DFT results

DFT-HSE06 gives orthorhombic ZnSiN2 (Pna21) a calculated E_g^dir of 5.17 eV. DFT-r2SCAN gives RhNbGe (Pnma) an average interband ε₂ between 800 and 2500 nm of 43. DFT-r2SCAN predicts that MgGeP2 (I-42d) (-2% biaxial strain in the (100) plane) has a cell volume per atom of 21.6 A^3/atom. r2SCAN+rVV10 gives amorphous Ta78Zn12Al10 oxide (remark: a learned potential made the glass) a mass density (ρ) of 7.127 g/cm³, a modulus of elasticity in tension of 96.921 GPa, a mean cationic coordination number ⟨CN⟩ of 5.366, a bond length (mean) of 1.945 Å and a per-atom formation energy of -2.929 eV per atom. DFT-r2SCAN predicts that NiPt12In3 (P4/mmm) has a Ni–Pt nearest-neighbor distance of 2.71 Å, a minimum Pt–Pt interatomic distance of 2.71 Å and a Pt–In nearest-neighbor distance of 2.82 Å. r2SCAN+U predicts that Sr2V3O9H (P21/m) has a heat of formation of -2.72 eV per atom. r2SCAN+rVV10 gives PaLiCsS3 (Cmcm) an E above hull of 0.0 meV/atom, a cohesive energy per atom of 4.89 eV per atom, a calculated density of 4.73 g/cm³ and a formation energy per atom including spin-orbit coupling of -1.802 eV per atom. DFT-r2SCAN gives Sn2Ti2Sc2O (I4/mmm) an absolute value of the nuclear quadrupole coupling constant of titanium of 11.5 MHz, a highest Ti NQR frequency of 2.34 MHz, an electric field gradient V_zz at Sn of -2.53 ×10²¹ V/m², a tin electric field gradient (EFG) asymmetry parameter of 0.66, an electric field gradient V_zz at O of 0.83 ×10²¹ V/m² and an oxygen electric field gradient (EFG) asymmetry parameter of 0.96. DFT-r2SCAN gives CaGeSe2 (Pmc21) a Ge–Se nearest-neighbor distance of 2.45 Å and a Ca–Se nearest-neighbor distance of 2.97 Å. DFT-r2SCAN predicts that Pt5YGe2 (Immm) has a perceptual lightness L* of 79, a CIE 1976 a* coordinate of 0.00, a CIELAB b* of 4 and a CIE 1976 a,b chroma of 4. DFT-r2SCAN predicts that Y3LiO3N (Pm-3m) has a smallest principal plasma frequency ħω_p of 4.44 eV, a second-highest principal plasma energy divided by the highest of 1, a solar absorptance of a flat surface of 44 %, a daylight transmittance at a film thickness of 10 nm of 84 %, a −ε_1/ε_2 at 633 nm of 0.00 and a R at 633 nm of 10 %. B3LYP gives monoclinic Cu2SiS3 a calculated smallest valence-to-conduction band gap at the same k-point of 2.821 eV. Experiment gives it a band gap of 2.56 eV (powder). MACE-MPA-0 (machine-learned potential) predicts that CsCl-type GaCo (+3% equibiaxial strain in (111), other strain components zero) has a minimum optical phonon frequency ω_min at the Γ point (imaginary modes negative) of 162.3 cm⁻¹. DFT-r2SCAN gives Ga3Be2Ni6Ti (P4mm) a calculated density of 7.82 g/cm³, an energy relative to competing phases of 72 meV/atom, a cohesive energy per atom of 4.46 eV per atom and a DOS at E_F of 0.49 per eV per atom. DFT-r2SCAN gives AgMgYLa (F-43m) a La–Ag nearest-neighbor distance of 3.30 Å, a La–Mg nearest-neighbor distance of 3.30 Å and an Y–Mg nearest-neighbor distance of 3.30 Å. DFT-r2SCAN gives Mn2WB4 (Immm) a site magnetic moment (max.) of 2.17 Bohr magnetons, a magnetization of 0.82 T, an abs(P(E_F)) of 29 % and an energy gain of the FM state over the most stable alternative spin configuration of 19 meV per magnetic atom. DFT-r2SCAN predicts that Sr2BeSi2O7 (P-421m) has an E above hull of 2 meV/atom, a cohesive energy per atom of 6.27 eV per atom and a calculated density of 3.90 g/cm³. r2SCAN with HSE06 band edges predicts that a Ga-for-Si substitution in HfRu2Si (Fm-3m) (in the growth limit that most favours this defect) (remark: Its formation energy is below zero at every Fermi level, so either the crystal takes up this defect in bulk, or a competing phase that would limit it isn't listed) has a defect formation energy at mid-gap of -1.07 eV. r2SCAN+rVV10 gives HgBiN (C2/m) a density of states at the Fermi level of 0.035 per eV per atom. DFT-r2SCAN gives In2Li3 (R-3m) an electric field gradient V_zz at In of 0.86 ×10²¹ V/m², an indium electric field gradient (EFG) asymmetry parameter of 0.00, an absolute value of the nuclear quadrupole coupling constant of indium of 16.1 MHz and a highest In NQR frequency of 2.69 MHz. DFT-r2SCAN gives filled skutterudite CeFe4P12 (Im-3) a K/μ of 1.16, a v_l of 8.33 km/s, a speed of sound (transverse waves) of 5.28 km/s, an average sound speed v_avg of 5.80 km/s, a Debye characteristic temperature of 721 K and a minimum lattice thermal conductivity κ_min of 1.8 W m⁻¹ K⁻¹. DFT-r2SCAN predicts that PdNiSrAs2 (P4/nmm) has a Sr 4d contribution to N(E_F) in states per eV per Sr atom of 0.37, a Ni 3d contribution to N(E_F) in states per eV per Ni atom of 0.93, a Pd 4d contribution to N(E_F) in states per eV per Pd atom of 0.28, an As 4s contribution to N(E_F) in states per eV per As atom of 0.046 and an As 4p contribution to N(E_F) in states per eV per As atom of 0.49. DFT-HSE06 predicts that Zn substituting for Ru in RuB (P-6m2) (5.56% Zn) has a N(E) within ~0.4 eV of E_F of 0.201 states/eV per atom. DFT-r2SCAN predicts that In2AlN3 (Cmc21) has an ω_max of 753 cm⁻¹, a highest LO phonon frequency at Γ of 753 cm⁻¹, a centroid of the phonon DOS of 397 cm⁻¹, a first-moment Debye temperature of 762 K, a largest gap in the phonon spectrum of 60 cm⁻¹ and a zero-point energy (ZPE) of 73.9 meV/atom.